Computed values

Q: What does DFT (r2SCAN) give for Li5NiNb6O18 (P1)?
A: The volume per atom is 10.6 Å^3/atom.

Task: estimate the r2SCAN+rVV10 result for AuIrBr4 (C2/c).
Answer: volume per atom 31.1 Å^3/atom

Task: estimate the DFT (r2SCAN) result for Ti3Mo2Si2C7 (R3m).
Answer: volume per atom 12.2 Å^3/atom

Q: What does PET-OMat-S+D3(BJ) (machine-learned potential) give for Sr2BiSbO4BrCl (Pm) (at 2 GPa)?
A: The volume per atom is 21.0 Å^3/atom.

Q: What does DFT (r2SCAN) give for CaAg2O4 (I41/a)?
A: The volume per atom is 12.7 Å^3/atom.

Q: What does PET-OMAD-S (machine-learned potential) give for PbZn3Se3Te (Pmm2)?
A: The volume per atom is 27.2 Å^3/atom.

Task: estimate the DFT (r2SCAN) result for BaPa4O10 (I4/mmm).
Answer: volume per atom 14.2 Å^3/atom

Task: estimate the DFT (r2SCAN) result for BaYGe2 (Cmcm).
Answer: volume per atom 28.2 Å^3/atom

Task: estimate the PET-OMat-S (machine-learned potential) result for Hf4Ta2Nb2Si3Ge (C2).
Answer: volume per atom 18.1 Å^3/atom

Task: estimate the PET-MAD-S 1.6 (machine-learned potential) result for GaAl2B2Sb5 (R3m).
Answer: volume per atom 24.6 Å^3/atom

Task: estimate the DFT (r2SCAN) result for Mo4Cr3WMn4Si4 (P-43m).
Answer: volume per atom 12.5 Å^3/atom

Task: estimate the DFT (r2SCAN) result for vanadium diantimonide (I4/mcm).
Answer: volume per atom 21.4 Å^3/atom
In experiments on it, the volume is 20.18 Å³/atom (293 K, diffraction).